{"compound": "Ti2Si", "space_group": "I4/mcm", "method": "PBEsol+DMFT", "coefficient of the T-linear term in the electronic heat capacity [mJ/(mol K²)]": 4.137}
{"compound": "HfZrNbSe6", "space_group": "R3", "method": "PBEsol+DMFT", "coefficient of the T-linear term in the electronic heat capacity [mJ/(mol K²)]": 13.347}
{"compound": "CuAgCo2", "space_group": "R-3m", "method": "PBEsol+DMFT", "coefficient of the T-linear term in the electronic heat capacity [mJ/(mol K²)]": 119.76}
{"compound": "CsCl-type CoTi", "method": "PBEsol+DMFT", "coefficient of the T-linear term in the electronic heat capacity [mJ/(mol K²)]": 10.718}
{"compound": "Ni2ZrSi2", "space_group": "I4/mmm", "system": "-2.25% isotropic strain within the (110) plane", "method": "PBEsol+DMFT", "coefficient of the T-linear term in the electronic heat capacity [mJ/(mol K²)]": 6.080}
{"compound": "MoGeSi", "space_group": "I4mm", "method": "PBEsol+DMFT", "coefficient of the T-linear term in the electronic heat capacity [mJ/(mol K²)]": 0.612}
{"compound": "Ti4C", "space_group": "Pm-3m", "method": "PBEsol+DMFT", "coefficient of the T-linear term in the electronic heat capacity [mJ/(mol K²)]": 28.965}
{"compound": "L12 titanium trialuminide (TiAl3)", "space_group": "Pm-3m", "method": "PBEsol+DMFT", "coefficient of the T-linear term in the electronic heat capacity [mJ/(mol K²)]": 5.920}
{"compound": "Be6NiZn", "space_group": "R-3m", "system": "(11-20) surface, 9.2 Å film", "method": "PBEsol+DMFT", "coefficient of the T-linear term in the electronic heat capacity [mJ/(mol K²)]": 4.968}
{"compound": "MgZr3Ir2NiAl2", "space_group": "Amm2", "method": "PBEsol+DMFT", "coefficient of the T-linear term in the electronic heat capacity [mJ/(mol K²)]": 14.265}
{"compound": "Bi2NiSr3O9", "space_group": "P-3m1", "method": "PBEsol+DMFT", "coefficient of the T-linear term in the electronic heat capacity [mJ/(mol K²)]": 3.12}
{"compound": "GaFe3Ge2", "space_group": "Cmmm", "method": "PBEsol+DMFT", "coefficient of the T-linear term in the electronic heat capacity [mJ/(mol K²)]": 131.10}
{"compound": "iron disilicide (FeSi2)", "space_group": "Fm-3m", "method": "PBEsol+DMFT", "coefficient of the T-linear term in the electronic heat capacity [mJ/(mol K²)]": 9.846}
{"compound": "Ti2HfZr3GeSi2", "space_group": "Amm2", "method": "PBEsol+DMFT", "coefficient of the T-linear term in the electronic heat capacity [mJ/(mol K²)]": 13.518}
{"compound": "TiWSiGe3", "space_group": "C2", "method": "PBEsol+DMFT", "coefficient of the T-linear term in the electronic heat capacity [mJ/(mol K²)]": 5.346}
{"compound": "PdTa", "space_group": "R-3m", "method": "PBEsol+DMFT", "coefficient of the T-linear term in the electronic heat capacity [mJ/(mol K²)]": 4.622}
{"compound": "Fe4Ta4Ti7Hf", "space_group": "C2/m", "method": "PBEsol+DMFT", "coefficient of the T-linear term in the electronic heat capacity [mJ/(mol K²)]": 67.95}
{"compound": "Co4MnV5", "space_group": "P4/mmm", "method": "PBEsol+DMFT", "coefficient of the T-linear term in the electronic heat capacity [mJ/(mol K²)]": 113.7}
{"compound": "dicalcium ruthenate (Ca2RuO4)", "space_group": "I4/mmm", "method": "PBEsol+DMFT", "coefficient of the T-linear term in the electronic heat capacity [mJ/(mol K²)]": 16.030}
{"compound": "2H-niobium(IV) selenide (NbSe2)", "space_group": "P6_3/mmc", "system": "+3% isotropic strain within the (0001) plane", "method": "PBEsol+DMFT", "coefficient of the T-linear term in the electronic heat capacity [mJ/(mol K²)]": 10.290, "experiment": "NbSe2 (P63/mmc): Sommerfeld coefficient 19.08 mJ/(mol K²) (from 0.6 to 10 K, by relaxation calorimetry, on a single crystal)"}
{"compound": "Pt3FeB4", "space_group": "Pmm2", "method": "PBEsol+DMFT", "coefficient of the T-linear term in the electronic heat capacity [mJ/(mol K²)]": 12.808}
{"compound": "V2Sc2O7(010) surface", "space_group": "C2/m", "system": "8.9 Å thick film", "method": "PBEsol+DMFT", "coefficient of the T-linear term in the electronic heat capacity [mJ/(mol K²)]": 97.36}
{"compound": "Cs2LaRuO6", "space_group": "Fm-3m", "method": "PBEsol+DMFT", "coefficient of the T-linear term in the electronic heat capacity [mJ/(mol K²)]": 24.17}
{"compound": "CuCoIrTi", "space_group": "Pmmm", "method": "PBEsol+DMFT", "coefficient of the T-linear term in the electronic heat capacity [mJ/(mol K²)]": 21.740}